First-principles data

Pt<sub>6</sub>CuSb (platinum copper antimonide) (Fm-3m, no. 225), Bi at the Sb position (BiSb), substituted fraction x = 1/4; GAM (remark: doubtful: it includes the strain energy of another functional's geometry); ΔE<sub>sub</sub> 1.12 eV
Dy-Ni-Al compound DyNiAl<sub>4</sub> (Cmcm, no. 63); r²SCAN (remark: metallic, and in good metals electrons carry most of the heat); K/μ 1.52; longitudinal wave velocity 5.95 km/s; transverse acoustic velocity 3.52 km/s; Debye velocity 3.90 km/s; Debye temperature θ<sub>D</sub> 452 K; theoretical minimum κ<sub>L</sub> 1.1 W m-1 K-1
ZnSb<sub>2</sub>O<sub>4</sub> (zinc antimonite) (P4<sub>2</sub>/mbc, no. 135); r²SCAN; elastic tensor component C<sub>11</sub> 60.3 GPa; elastic tensor component C<sub>12</sub> 50.5 GPa; elastic tensor component C<sub>13</sub> 35.9 GPa; elastic tensor component C<sub>33</sub> 132 GPa; elastic tensor component C<sub>44</sub> 19.6 GPa; elastic tensor component C<sub>66</sub> 31.2 GPa
Pd-Ni-Ga compound PdNiGa<sub>2</sub> (P4/mmm, no. 123); PET-OMat-S (machine-learned potential); lowest optical-branch frequency at the BZ center (negative for an imaginary mode) 81.03 cm-1
Pd-Cu compound PdCu<sub>5</sub> (Amm2, no. 38); r²SCAN; formation energy per atom -0.03 eV/atom
Mn<sub>2</sub>FeReO<sub>6</sub> (manganese iron rhenium oxide) (P2<sub>1</sub>/c, no. 14); r2SCAN+U; compression modulus 153 GPa
chalcopyrite CuBS<sub>2</sub>; r²SCAN; phononic thermal conductivity κ<sub>ph</sub> parallel to the crystallographic a axis at 300 K from the BTE at the r2SCAN level 11.00 W m-1 K-1; lattice contribution to the thermal conductivity along b at 300 K (Boltzmann transport, r2SCAN meta-GGA) 11.00 W m-1 K-1; κ<sub>L</sub>,c(300 K) from DFT (r2SCAN) + phonon BTE 12.84 W m-1 K-1; κ-weighted median phonon MFP (r2SCAN, BTE, 300 K) 224.5 nm; directionally averaged lattice thermal conductivity κ<sub>l</sub> at 300 K for a monoisotopic composition (Peierls–Boltzmann equation, r2SCAN) 11.78 W m-1 K-1; proportion of heat-carrying phonon scattering due to four-phonon interactions in an r2SCAN BTE calculation at 300 K 8.0 %
Sr-Ag-Ga compound Sr<sub>8</sub>AgGa<sub>2</sub> (Cm, no. 8); r²SCAN; density of states at the Fermi level 0.71 per eV per atom
BaCeUS<sub>6</sub> (barium cerium uranium sulfide) (P-31c, no. 163); r2SCAN+rVV10; electric field gradient V<sub>zz</sub> at U 1.09 ×10²¹ V/m²; uranium electric field gradient (EFG) asymmetry parameter 0.00; electric field gradient V<sub>zz</sub> at S 0.83 ×10²¹ V/m²; sulfur electric field gradient (EFG) asymmetry parameter 0.90; magnitude of C<sub>Q</sub>(S) 1.40 MHz; highest NQR transition frequency for S 0.789 MHz
AlB<sub>4</sub>As<sub>3</sub>P<sub>2</sub> (Fmm2, no. 42); r2SCAN+rVV10; average volume per atom 19.7 Å³ per atom
WSeS (R3m); r2SCAN+rVV10; formation energy per atom -0.76 eV/atom
ordered YNi<sub>2</sub>As<sub>1.5</sub>P<sub>0.5</sub> (P-4m2, no. 115); r²SCAN; G 53.3 GPa; E 142 GPa; Poisson ratio 0.33; ρ<sub>calc</sub> 7.17 g/cm3; bulk modulus B 137 GPa; universal anisotropy index A^U 0.12
Fe<sub>2</sub>CoAl<sub>2</sub>B<sub>2</sub> (iron cobalt aluminum boride) (Cmmm, no. 65); r²SCAN; G 136 GPa; E 331 GPa; Poisson ratio 0.22; ρ<sub>calc</sub> 5.94 g/cm3; bulk modulus B 196 GPa; universal anisotropy index A^U 0.12
SrPbP (P4/nmm); HSE; lowest optical-branch frequency at the BZ center (negative for an imaginary mode) 41.93 cm-1
LaCuTeS (P2<sub>1</sub>/c, no. 14); r²SCAN; magnitude of C<sub>Q</sub>(S) 6.08 MHz; highest NQR transition frequency for S 3.17 MHz
YScBiTe (R3m); r2SCAN+rVV10; Y-projected spin moment magnitude from a calculation with spin-orbit coupling 0.22 μB; net spin magnetic moment including spin–orbit interaction 0.69 μB per formula unit
Ag<sub>6</sub>AuSb (silver gold antimonide) (P4/mmm, no. 123); r²SCAN; small-sphere absorption in water over the 400–700 nm range 23 μm²/μm³; small-sphere absorption in water over the 700–1350 nm range 2.9 μm²/μm³
Li2LaYSe4 (P2/m); GGA-PBEsol; compression modulus 43 GPa
Zr-Os-Pt-Bi compound Zr<sub>2</sub>OsPtBi<sub>2</sub> (I-42d, no. 122); r²SCAN; energy above the ground-state hull 0.0 meV atom⁻¹; cohesive energy 5.58 eV/atom; ρ<sub>calc</sub> 12.07 g/cm3; formation energy E<sub>f</sub> calculated with spin–orbit coupling (SOC) -0.560 eV/atom
Zr-Ir-Pd compound ZrIr<sub>2</sub>Pd (P4/mmm, no. 123); HSE; Debye characteristic temperature from elastic data 408.6 K
Y-Zn-Al compound Y<sub>3</sub>ZnAl<sub>2</sub> (P-3m1, no. 164); r²SCAN; Im ε<sub>inter</sub> at ħω = 0.5 eV 11; Im ε<sub>inter</sub> at ħω = 0.75 eV 4.6; Im ε<sub>inter</sub> at ħω = 1 eV 8.6; Im ε<sub>inter</sub> at ħω = 1.25 eV 27; Im ε<sub>inter</sub> at ħω = 1.5 eV 34; Im ε<sub>inter</sub> at ħω = 2 eV 27
AlB2-type titanium diboride (P6/mmm, no. 191); GGA-PBEsol; average volume per atom 8.4 Å³ per atom [measured: volume = 8.59 Å³/atom (diffraction)]
Ni-Au compound NiAu (P4/nmm, no. 129), under 4 GPa; GGA-PBEsol; lowest optical-branch frequency at the BZ center (negative for an imaginary mode) 83.62 cm-1
Rb<sub>2</sub>FCl (R-3m, no. 166); GGA-PBEsol; average volume per atom 27.9 Å³ per atom